Q: What does r2SCAN give for Fe14CoAl (Cmmm)?
A: The bulk modulus is 173 GPa.

Task: estimate the r2SCAN result for NiCa₂S (Cmcm).
Answer: bulk modulus 49 GPa

Task: estimate the r2SCAN result for LaPtGa2Al4 (P4/mmm).
Answer: bulk modulus 101 GPa

Task: estimate the r2SCAN result for AuCoSb₂ (P3̄m1).
Answer: bulk modulus 97 GPa

Task: estimate the r2SCAN+U result for 2H-barium manganite (P6₃/mmc).
Answer: bulk modulus 93 GPa

Q: What does r2SCAN give for Sn₁₂Th₃Sm (P4/mmm)?
A: The bulk modulus is 71 GPa.

Task: estimate the PET-OMat-S (machine-learned potential) result for Fe₂CsSb₂ (I4/mmm) (remark: doubtful: it relaxed to a cell whose proportions differ from the given one's by over 8%).
Answer: bulk modulus 30 GPa

Task: estimate the r2SCAN result for SnLa₂CaO₆ (R3̄).
Answer: bulk modulus 111 GPa

Q: What does r2SCAN give for Ca2Au6Sn (P-3m1)?
A: The bulk modulus is 88 GPa.

Q: What does r2SCAN give for GaFeMnTa (F4̄3m)?
A: The bulk modulus is 156 GPa.

Q: What does r2SCAN give for GaCuTi (P6₃/mmc)?
A: The bulk modulus is 135 GPa.

Task: estimate the r2SCAN result for Ga2SiO4F2 (Pnma).
Answer: bulk modulus 150 GPa

Task: estimate the PBEsol result for Sr2Ca2As2S (I4/mmm).
Answer: bulk modulus 44 GPa

Q: What does r2SCAN give for Pd₂NiNb (I4/mmm)?
A: The bulk modulus is 221 GPa.

Q: What does r2SCAN give for In₅TlS₆ (P2₁/m)?
A: The bulk modulus is 37 GPa.

Task: estimate the r2SCAN result for CrVC (Fdd2).
Answer: bulk modulus 185 GPa

Task: estimate the MACE-MPA-0+D3(BJ) (machine-learned potential) result for InScTe₃ (Cmc2₁).
Answer: bulk modulus 24 GPa

Q: What does r2SCAN give for PrRh3B (Pm-3m)?
A: The bulk modulus is 182 GPa.

Q: What does r2SCAN give for Ba5Nb3O3F20 (P63/m)?
A: The bulk modulus is 53 GPa.

Q: What does r2SCAN give for Al₂Sc₂Ge₂C (I4/mmm)?
A: The bulk modulus is 108 GPa.

Task: estimate the r2SCAN result for BiMg2O4 (Fd-3m).
Answer: bulk modulus 134 GPa

Q: What does r2SCAN+rVV10 give for barium fluoride phosphate (P6₃/m)?
A: The bulk modulus is 75 GPa.

Task: estimate the SevenNet-0 (machine-learned potential) result for Co5Ni (Cmmm).
Answer: bulk modulus 151 GPa

Task: estimate the r2SCAN+U result for CeB2O4Cl (P-1).
Answer: bulk modulus 80 GPa

Task: estimate the PBE+D3 result for B1 lead(II) selenide.
Answer: bulk modulus 52 GPa
As measured, PbSe (Fm-3m) has a bulk modulus of 47.7 GPa (cubic, from elastic constants).

Q: What does r2SCAN give for Y₂CTe (P6₃/mmc)?
A: The bulk modulus is 92 GPa.

Q: What does PET-OMAD-S (machine-learned potential) give for ordered Hf₀.₅Zr₁.₅Pd (P4mm)?
A: The bulk modulus is 124 GPa.

Task: estimate the SG4 result for β-mercuric sulfide.
Answer: bulk modulus 59 GPa
Measurements on HgS (cinnabar, P3121) find a bulk modulus of 19.4 GPa (powder, compressibility data).

Q: What does HSE06 give for Pt₃LaGe (P4mm)?
A: The bulk modulus is 137 GPa.

Task: estimate the r2SCAN+rVV10 result for C₂₅H₂₈O₄ (P1).
Answer: bulk modulus 13 GPa

Task: estimate the r2SCAN result for ZnPt₅Mg₆ (P2/m).
Answer: bulk modulus 115 GPa

Q: What does r2SCAN+rVV10 give for anorpiment (diarsenic trisulfide)?
A: The bulk modulus is 18 GPa.
Measurements on As2S3 (monoclinic alpha (orpiment), P21/c) find a bulk modulus of 13.3 GPa (300 K, high-pressure powder XRD).